Benchmark for face-centered cubic Th

### Lattice constant a
| source | value | notes |
|---|---|---|
| r²SCAN | 5.04 Å | calculated |
| measured | 5.086 Å | α, fcc, 298 K |
| measured | 5.084 Å | fcc, 298 K |

### C44
| source | value | notes |
|---|---|---|
| r²SCAN | 59.8 GPa | calculated |
| PET-MAD-S 1.6 (machine-learned potential) | 45.25 GPa | calculated |
| measured | 47.8 GPa | single crystal, 298 K, adiabatic |

### Density
| source | value | notes |
|---|---|---|
| GGA-PBE | 12.02 g/cm³ | calculated |
| r2SCAN+D4 | 12.21 g/cm³ | calculated |
| r²SCAN | 12.04 g/cm³ | calculated |
| r2SCAN+rVV10 | 12.3 g/cm³ | calculated |
| measured | 11.72 g/cm³ | α, face-centred cubic, 298 K |
| measured | 11.66 g/cm³ | α |
| measured | 11.7 g/cm³ | cubic, 298 K |
| measured | 11.5 g/cm³ | printed as specific gravity |

### Resistivity at 300 K
| source | value | notes |
|---|---|---|
| r²SCAN | 13 μΩ cm | calculated |
| PBEsol + SOC | 11 μΩ cm | calculated |
| measured | 15.4 μΩ cm | 295 K, handbook value |

### Superconducting temperature
| source | value | notes |
|---|---|---|
| PBEsol + SOC, by Allen and Dynes formula | 0.65 K | calculated |
| r2SCAN, by Allen and Dynes formula | 1.8 K | calculated |
| r²SCAN | 1.6 K | calculated |
| r2SCAN, by McMillan's formula | 1.8 K | calculated |
| PBEsol + SOC | 0.58 K | calculated |
| PBEsol + SOC, by McMillan's formula | 0.64 K | calculated |
| measured | 1.32 K | fcc |
| measured | 1.368 K | A1 |

### Heat capacity at 300 K
| source | value | notes |
|---|---|---|
| r2SCAN, quasi-harmonic to first order, at constant pressure, with the electrons' part, if any | 25.9 J/(K mol Th) | calculated |
| measured | 27.8 J/(mol K) | heat capacity |

### Grüneisen parameter at 300 K
| source | value | notes |
|---|---|---|
| r2SCAN, quasi-harmonic to first order | 1.47 | calculated |
| measured | 1.12 | - |
| measured | 1.26 | - |

### Volume
| source | value | notes |
|---|---|---|
| TPSS | 31.71 Å³/atom | calculated |
| optB88-vdW | 32.16 Å³/atom | calculated |
| GGA-PBE | 32.06 Å³/atom | calculated |
| LDA | 29.96 Å³/atom | calculated |
| r²SCAN | 32.01 Å³/atom | calculated |
| r2SCAN+D4 | 31.56 Å³/atom | calculated |
| PET-MAD-S 1.6 (machine-learned potential) | 30.7 Å³/atom | calculated |
| GGA-PBEsol | 30.4 Å³/atom | calculated |
| r2SCAN+SOC | 32.31 Å³/atom | calculated |
| r2SCAN+rVV10 | 31.33 Å³/atom | calculated |
| PET-OMat-S (machine-learned potential) | 31.77 Å³/atom | calculated |
| measured | 32.86 Å³/atom | diffraction |